DFT results

* L12 Pd3Sn (Pm-3m): r²SCAN volume at 300 K 16.24 Å³/atom, density at 300 K 11.20 g/cm³, static bulk modulus 167 GPa, bulk modulus at 0 K 164 GPa, bulk modulus at 300 K 156 GPa, heat capacity at constant pressure at 300 K 100.8 J/(mol K); vs experiment: volume = 15.61 Å³/atom (diffraction)
* tetragonal FeMn2GeN (I4/mcm): PBEsol+DMFT electronic heat capacity coefficient γ 32.770 mJ/(mol K²)
* hexagonal Be5Hf (P6/mmm): r²SCAN vibrational entropy (50 K) 4.8 J/(mol K), vibrational entropy (100 K) 17.4 J/(mol K), vibrational entropy (200 K) 48.6 J/(mol K), vibrational entropy (298 K) 82.8 J/(mol K), vibrational entropy (600 K) 166.2 J/(mol K), vibrational entropy (1000 K) 237.6 J/(mol K)
* monoclinic CsCN5 (P21/c): r²SCAN isochoric heat capacity (50 K) 39.2 J/(mol K), isochoric heat capacity (100 K) 59.5 J/(mol K), isochoric heat capacity (200 K) 78.4 J/(mol K), isochoric heat capacity (298 K) 95.2 J/(mol K), isochoric heat capacity (600 K) 135.8 J/(mol K), isochoric heat capacity (1000 K) 157.5 J/(mol K)
* tetragonal Co2KSe2 (I4/mmm): PBEsol+DMFT electronic heat capacity coefficient γ 38.355 mJ/(mol K²)
* rhombohedral Co4Fe (R-3m): PBEsol+DMFT electronic heat capacity coefficient γ 69.50 mJ/(mol K²)
* tetragonal AuY5Te4 (I4/m), element: Au: r2SCAN+rVV10, harmonic ratio of the lowest phonon gap's upper edge to its lower (1 if there is no gap) by r2SCAN 1, zero-point energy by r2SCAN 21.8 meV per atom, vibrational entropy at 298 K by r2SCAN 414 J/(mol K), mean frequency of Au's vibrations by r2SCAN 88 cm⁻¹, mean force constant of Au by r2SCAN 106 N/m, root-mean-square displacement of Au along one axis at 0 K by r2SCAN 0.034 Å
* monoclinic SnNbS2Se2 (C2/m): PBEsol+DMFT electronic heat capacity coefficient γ 7.902 mJ/(mol K²)